First-principles data

With Boltzmann equation in r²SCAN, we obtain for CaGa$_{2}$Si$_{2}$As$_{2}$ (space group R$\bar{3}$m, rhombohedral) (temperature: 300) a mean lattice thermal conductivity at 300 K by the Boltzmann equation in r2SCAN of 13.90 W/(m K), a lattice thermal conductivity in r2SCAN at 300 K in the worst direction of 9.69 W/(m K), a ratio of the lattice thermal conductivity in r2SCAN at 300 K in the best direction to that in the worst of 1.7, a mean width of the phonons, as a share of their frequency, in r2SCAN at 300 K of 0.7 % and a share of the lattice thermal conductivity that is tunnelling between modes at 300 K by the Boltzmann equation in r2SCAN of 1.35 %.
With Boltzmann equation in r²SCAN, we obtain for HfCoSi$_{3}$ (space group Cmmm, orthorhombic) (temperature: 300) (remark: without scattering by electrons; metallic, and in good metals electrons carry most of the heat; the lattice part leaves out scattering by electrons, so may be too high) a mean lattice thermal conductivity at 300 K by the Boltzmann equation in r2SCAN of 12.31 W/(m K), a lattice thermal conductivity in its worst direction at 300 K by the Boltzmann equation in r2SCAN of 9.37 W/(m K) and a ratio of the best direction's lattice thermal conductivity to the worst's at 300 K by the Boltzmann equation in r2SCAN of 1.55.
With Boltzmann equation in r²SCAN+rVV10, we obtain for ZnInNS (space group Pmn2$_{1}$, orthorhombic) (temperature: 300, grain: 20) a mean lattice thermal conductivity at 300 K by the Boltzmann equation in r2SCAN of 25.94 W/(m K), a lattice thermal conductivity in its worst direction at 300 K by the Boltzmann equation in r2SCAN of 22.00 W/(m K), a ratio of the best direction's lattice thermal conductivity to the worst's at 300 K by the Boltzmann equation in r2SCAN of 1.42, a mean width of the phonons, as a share of their frequency, at 300 K by the Boltzmann equation in r2SCAN of 0.77 %, a share of the lattice thermal conductivity that is tunnelling between modes at 300 K by the Boltzmann equation in r2SCAN of 0.51 % and a mean lattice thermal conductivity in r2SCAN with dispersion forces at 300 K in grains of 20 nm of 4.53 W/(m K).
Experiment gives CuP2 (P21/c) a thermal conductivity of 4.66 W/(m K) (single crystal, in the basal plane, 300 K, less the electrons' part, steady-state comparative method). Calculations on copper diphosphide (space group P2$_{1}$/c, monoclinic) (temperature: 300) with Boltzmann equation in r²SCAN yield a mean lattice thermal conductivity at 300 K by the Boltzmann equation in r2SCAN of 2.85 W/(m K), a lattice thermal conductivity in its worst direction at 300 K by the Boltzmann equation in r2SCAN of 2.54 W/(m K), a ratio of the best direction's lattice thermal conductivity to the worst's at 300 K by the Boltzmann equation in r2SCAN of 1.34, a mean width of the phonons, as a share of their frequency, at 300 K by the Boltzmann equation in r2SCAN of 3.30 % and a share of the lattice thermal conductivity that is tunnelling between modes at 300 K by the Boltzmann equation in r2SCAN of 6.00 %.